compound  space group  system  method  remark  bulk modulus K [GPa]  measured
Ti3Cu4Si4  Immm  -  r2SCAN  -  155  -
BaCaZnP$_{2}$  #36  -  PET-OMat-S (machine-learned potential)  -  48  -
MgCoSn  P4/nmm  -  PET-OMat-S (machine-learned potential)  -  73  -
Ca6Ni5O15  P21  -  r2SCAN+U  -  116  -
Y3Mg3Rh2Zn  P-62m  -  r2SCAN  -  75  -
MgGaAl$_{2}$  #123  -  r2SCAN  -  68  -
TaV$_{3}$C$_{4}$  #221  -  BEEF-vdW  -  303  -
Hg$_{3}$Te$_{2}$S  #44  -  r2SCAN+rVV10  -  48  -
Sr$_{2}$CaZn$_{9}$  #166  -  r2SCAN  -  54  -
Nb4Cr2IrRh  P4/mmm  1 + 1 superlattice  MACE-MPA-0 (machine-learned potential)  -  228  -
HfRu$_{6}$P$_{4}$  #187  -  r2SCAN  -  266  -
Sr$_{5}$AgO$_{6}$  #12  -  r2SCAN  -  90  -
CuMo$_{3}$Te$_{4}$  #2  -  r2SCAN+rVV10  -  69  -
Sc$_{5}$Tl$_{2}$B$_{8}$  #166  -  r2SCAN+rVV10  -  140  -
Mg$_{2}$TaCu  #139  -  PET-OMat-S (machine-learned potential)  -  81  -
wulfenite (PbMoO$_{4}$)  #88  -  r2SCAN+D3  D3 may have made this false  77  bulk modulus 64 GPa (scheelite, single crystal, single-crystal x-ray diffraction up to 4 GPa)
HfCuZn  #187  -  r2SCAN  -  125  -
LaGa2Si2  P-3m1  -  PET-OMat-S (machine-learned potential)  -  62  -
Tl$_{2}$HSI  #99  -  PET-OMat-S (machine-learned potential)  -  10  -
ErNiC$_{2}$  #38  -  r2SCAN  -  176  -
ordered CaTa$_{0.5}$Nb$_{0.5}$N$_{2}$  #10  -  r2SCAN  -  209  -
Zr4BiAsP2  P-6m2  -  r2SCAN  -  123  -
HfZr$_{2}$Ga$_{2}$  #127  -  r2SCAN  -  122  -
Y$_{3}$Zn$_{3}$Ge  #44  -  r2SCAN  -  72  -
Mg4TaPN6  No. 8  -  PBEsol  -  139  -
CuCrF$_{6}$  #148  -  r2SCAN+U  -  57  -
Sr3Cu2Si2  C2/m  -  r2SCAN  -  43  -
NiSc$_{7}$Br$_{12}$  #148  -  r2SCAN+rVV10  -  32  -
CoAl6Ge2  P-62m  -  PET-OMat-S (machine-learned potential)  -  77  -
YMnFeP$_{2}$  #119  -  r2SCAN  -  91  -
h-ZrRuP  P-62m  -  r2SCAN  -  224  -
NiSbAs  #198  -  r2SCAN+rVV10  -  115  -